Calculated properties

MgO(100) [Fm-3m] on Mg3NF3(100) [Pm-3m]
functional: r2SCAN+rVV10
work of interfacial separation: 2.10 J/m²
smallest cross-interface atomic separation: 2.11 angstrom
interfacial dipole shift: -0.83 eV

K2AgSn3S8 (space group R3m)
functional: r2SCAN+rVV10
absolute local spin moment on Ag including SOC: 0.25 Bohr magnetons

pyrochlore Y2Ge2O7, Cl substituting for O, on the 48f position with (x, y, z) = (0.42, 0.12, 0.12)
functional: HSE06
remark: further charges may be stable
(-1/+1) defect level above the top of the valence band: 5.09 eV
(-1/+1) defect level below the bottom of the conduction band: 0.10 eV

Sr2AgBi (space group Fm-3m)
functional: r2SCAN+rVV10 shifted to the HSE06 gap
direct-transition absorption coefficient α(589 nm): 34 per μm
ideal solar conversion efficiency of a 0.5 micron thick PV cell without phonon-assisted absorption: 0.1 %

Pt2SnO6 (space group C2/m)
functional: HSE06
calculated electronic band gap: 1.7 eV

Sn4Zn3PbSe2Te6 (space group Pm)
functional: PET-OMAD-S (machine-learned potential)
softest optical mode frequency at q = 0 (negative if unstable): -38.43 1/cm

ScPSe3S (space group P-1), S on Se's site, site 2i at 0.12 0.54 0.79, in the growth that favours it most
functional: r2SCAN+rVV10 with HSE06 band edges
defect formation energy at mid-gap: 0.01 eV

LTO La2NiO4, Ni diffusion via vacancies, ion charge: 2, path: the easiest
functional: HSE06 on a learned potential's paths
migration energy: 4.14 eV

Mg6SeS5 (space group C2/m), hole carriers
functional: r2SCAN+SOC
largest ratio of power factor to scattering time at 300 K with a thermopower of at least 100 μV/K in magnitude: 17 ×10¹⁰ W/(m K² s)

Zn2SnTa2O8 (space group C2/c)
functional: r2SCAN
average Bader volume per Zn atom: 9.8 Å³
average Bader volume per Sn atom: 18.5 Å³
average Bader volume per Ta atom: 9.4 Å³
average Bader volume per O atom: 13.4 Å³

CuAuSe4 (space group P21/m)
functional: r2SCAN+SOC
remark: The undoped crystal's own electrons and holes change the coefficient by 10 μV/K or more up to 10¹⁹ per cm³ at 300 K, up to 10²⁰ at 600 K and up to 10²⁰ at 900 K, and the second set's often at heavier doping and lower temperature too. Those values, of which some even have their sign reversed, hang on the gap, and on giving electrons and holes the same relaxation time. r2SCAN usually makes a gap too narrow. HSE06 gives these bands a gap of 0.52 eV
300 K conductivity-to-relaxation-time ratio (undoped): 0.18 ×10¹⁸ per Ω m s
600 K conductivity-to-relaxation-time ratio (undoped): 1.4 ×10¹⁸ per Ω m s
900 K conductivity-to-relaxation-time ratio (undoped): 3.5 ×10¹⁸ per Ω m s

CaCl2 (space group P42/mnm), electron transport
functional: HSE06+SOC
thermopower S with 1e+18 carriers/cm³ at 900 K: -673 μV K⁻¹
thermopower S with 1e+19 carriers/cm³ at 900 K: -476 μV K⁻¹
thermopower S with 1e+20 carriers/cm³ at 900 K: -284 μV K⁻¹
thermopower S with 1e+21 carriers/cm³ at 900 K: -138 μV K⁻¹

Mg5TeSe4 (space group I-4m2), Se diffusion via vacancies, ion charge: -2, path: the easiest
functional: HSE06 on a learned potential's paths
migration energy: 1.23 eV

SrCa2Se3 (space group P-3m1), vacant Ca site
functional: r2SCAN+rVV10 with HSE06 band edges
ZPL of the conduction-band-to-defect transition (initial charge state -1): 2.10 eV
dFC (electron capture, initial charge state -1): 0.42 eV
average phonon energy for electron capture in charge state -1: 22 meV
Huang–Rhys factor S (lower bound, electron capture, q = -1): 19.3
classical barrier for nonradiative electron capture in the -1 charge state: 1.66 eV
peak photon energy emitted if electron capture by the -1 charge state is radiative: 1.68 eV

LaRh4Bi (space group F-43m)
functional: r2SCAN
g(EF): 0.48 per eV per atom

β-PbO2 (space group P42/mnm), +2.4% biaxial strain parallel to (100)
functional: r2SCAN
remark: without LO-TO splitting
ω_max(Γ): 625 1/cm
lab value: unstrained PbO2 (P42/mnm): highest zone-centre phonon 653 cm⁻¹ (Raman)

Zr2Ta4InC4Sb (space group P3m1)
functional: r2SCAN
E_form: -0.7 eV atom⁻¹

Mg2GaAl3O8 (space group R3m), neutral vacant Mg site (6-fold site), periodic cell with 56 atoms
functional: r2SCAN0
calculated width of the largest electronic gap close to EF: 3.867 eV
calculated energy gap between occupied and unoccupied states: 2.215 eV
total spin moment per cell: 2 Bohr magnetons
max. atomic spin moment ms: 0.536 Bohr magnetons

Sc2TiN3 (space group C2/m), spin-orbit: if heavy
functional: linear response in r2SCAN
electron-phonon coupling constant λ: 0.36

SrMgO2 (space group Cmcm)
functional: r2SCAN+D3(BJ)
remark: doubtful: it includes the strain energy of another functional's geometry
E_form: -3.0 eV atom⁻¹

Ca3Ge7Si5O27 (space group P1)
functional: HSE06
calculated min. direct gap: 5.56 eV
calculated band gap including spin-orbit coupling: 5.54 eV
ρ_calc: 4.05 g/cm^3
decomposition energy (negative if stable): 60 meV atom⁻¹

CrFe3As4 (space group Pm)
functional: r2SCAN
ρ_calc: 7.25 g/cm^3
decomposition energy (negative if stable): 49 meV atom⁻¹
cohesive energy: 3.75 eV atom⁻¹
electronic DOS g(EF): 0.52 per eV per atom

C15H9NO6 (space group P-1)
functional: r2SCAN+rVV10
E_form: -0.2 eV atom⁻¹

trigonal K3Na(SeO4)2
functional: r2SCAN shifted to the HSE06 gap
zero-frequency electronic refractive index: 1.60
optical permittivity ε_opt: 2.57
index of refraction n for 589 nm light: 1.62
birefringence Δn at long wavelengths: 0.022
birefringence Δn at 589 nm: 0.023
Abbe number Vd: 60

Nb3Mn2Ga3 (space group Immm)
functional: r2SCAN
avg. spin mag. moment per Mn (own + induced): 2.89 Bohr magnetons

Li4Ta3NbO12 (space group R3)
functional: r2SCAN
κL along a at 300 K (BTE, r2SCAN): 4.28 W m-1 K-1
BTE-calculated b-direction phonon thermal conductivity κph at 300 K in r2SCAN: 4.28 W m-1 K-1
lattice thermal conductivity along [001] at 300 K obtained by solving the BTE with r2SCAN force constants: 5.19 W m-1 K-1
phonon MFP at 50% of cumulative κL at 300 K from the Boltzmann transport equation with r2SCAN: 23.6 nm
mean κ_lat at 300 K with no phonon–isotope scattering (r2SCAN phonon BTE): 4.60 W m-1 K-1
proportion of heat-carrying phonon scattering due to four-phonon interactions in an r2SCAN BTE calculation at 300 K: 6.0 %

AgNO3 (space group R-3c)
functional: MACE-MPA-0 (machine-learned potential)
E_form: -0.4 eV atom⁻¹
lab value: AgNO3 (Pbca): formation enthalpy -124.4 kJ/mol (298 K)

GeNb2SiSb2 (space group P-4m2)
functional: PET-OMat-S (machine-learned potential)
softest optical mode frequency at q = 0 (negative if unstable): 105.2 1/cm

Mg3Cu8Zn (space group Cm), neutral Zn on the Cu site (site 2 of 6), 36 atoms per supercell, pure elements as reference
functional: PBEsol
formation energy: -0.2 eV

YInAl2N4 (space group I-4)
functional: HSE06
E_form: -1.1 eV atom⁻¹

CaNiCuP2 (space group P4/nmm)
functional: r2SCAN
r2SCAN resistivity of a square wire of width 8 nm at 300 K: 44.6 uOhm cm

NaBa2O6I (space group Fm-3m)
functional: BEEF-vdW
calculated electronic band gap: 2.3 eV